Calculated properties

trigonal Mo3S4Te2 (space group P3m1, trigonal) by PET-OMat-S+D3(BJ) (machine-learned potential) → heat of formation -0.70 eV atom⁻¹
tetragonal Y2CuIn8 (space group P4/mmm, tetragonal) by r²SCAN (remark: metallic, and in good metals electrons carry most of the heat) → B/G ratio 2.67, longitudinal wave velocity 3.55 km/s, shear sound velocity 1.78 km/s, Debye-averaged speed of sound 1.99 km/s, T_D 207 K, minimum lattice thermal conductivity 0.48 W/(m·K)
orthorhombic MgCoCu (space group Imma, orthorhombic) by r²SCAN → largest sphere-integrated spin magnetisation 1.67 μ_B, energy of the lowest competing magnetic order relative to the lowest altermagnetic order -247 meV per magnetic atom
trigonal Pb2SnSTe2 (11-20) (space group P-3m1, trigonal), d_slab = 4.4 Å by LDA → surface ionisation energy 4.79 eV
orthorhombic CaZrO3 (space group Cmcm, orthorhombic) by r²SCAN → energy separation ΔE to the next valence band 0.00 eV
cubic Ga3Ge (space group Fm-3m, cubic) by r²SCAN → ε″ (interband, 0.5 eV) 71, ε″ (interband, 0.75 eV) 27, ε″ (interband, 1 eV) 56, ε″ (interband, 1.25 eV) 82, ε″ (interband, 1.5 eV) 59, ε″ (interband, 2 eV) 19
ScAsSe (space group Pnma) by r²SCAN → distance between nearest arsenic atoms 2.49 angstrom, d_NN(Sc–Se) 2.79 angstrom
rhombohedral LaPt4Zn2Al (space group R-3m, rhombohedral), neutral platinum on the lanthanum site, relative to the pure elements, supercell of 32 atoms by SevenNet-l3i5 (machine-learned potential) → ΔE_f 3.71 eV
BaRuIrP2 (space group I-4m2) by r²SCAN → heat of formation -1.07 eV atom⁻¹
Hf2NbN3 (space group C2/m) by r²SCAN → optical absorption per unit volume of a small spherical particle in water between 400 and 700 nm 27 μm²/μm³, optical absorption per unit volume of a small spherical particle in water between 700 and 1350 nm 2.3 μm²/μm³
TlVPS5 (space group C2/m) by r²SCAN+SOC → MAE per unit volume 0.051 MJ/m³, magnetic anisotropy energy (MAE) 0.063 meV per magnetic atom, spin magnetization μ₀M 0.06 T
wurtzite BP (space group P63mc), S on P's site by r²SCAN with HSE06 band edges (remark: further charges may be stable) → unpaired-electron count n_unp at a net charge of +1 0.00, unpaired-electron count n_unp at a net charge of 0 1
VCr5Mn6 (space group Cmmm) by r²SCAN → DOS at the Fermi level 0.52 per eV per atom
ABW-type RbAlSiO4, titanium incorporated on the aluminum sublattice, at the allowed chemical potentials that minimize its formation energy by r²SCAN with HSE06 band edges → formation energy with the Fermi level at midgap -0.42 eV
Cs4NaSnWO3F9 (space group P21/m) by r²SCAN → average volume per atom 18.4 Å^3/atom
monoclinic Ca2TiVO6 (space group P2_1/c, monoclinic) by r²SCAN+U → energy above the ground-state hull 7 meV per atom, density 4.16 g cm⁻³
Mg8Cu (space group I4/mmm) by r²SCAN → heat of formation 0.04 eV atom⁻¹
tetragonal W5Si3, P = 12 GPa by r²SCAN → relative change in volume ΔV/V_0 -3.784 %
orthorhombic CaZn3 (space group Pnma, orthorhombic) by r²SCAN → DOS at the Fermi level 0.42 per eV per atom
orthorhombic CaIn2O4 (space group Cmcm, orthorhombic) by PBEsol → computed direct gap E_g,dir 1.770 eV [observed: CaIn2O4 (orthorhombic, Pnma): band gap = 3.88 eV (powder, diffuse reflectance)]
tetragonal Hf3FeRu2 (space group P4/mmm, tetragonal) by r²SCAN+SOC → m_L(Fe) with spins along the c direction 0.021 μ_B
tetragonal Hf2TiInC (space group P4/mmm, tetragonal) by r²SCAN → DOS at the Fermi level 0.57 per eV per atom
Sr8Au2In (space group C2/m) by r²SCAN → density of states at the Fermi energy including spin-orbit interaction 0.72 per eV per atom
cubic Cu3PS4 (space group P-43m, cubic) by PBEsol (remark: without LO-TO splitting) → highest optical phonon frequency at Γ 427 cm⁻¹ [observed: Cu3PS4 (Pmn21): highest zone-centre phonon = 539 cm⁻¹ (298 K, A' mode, IR and Raman)]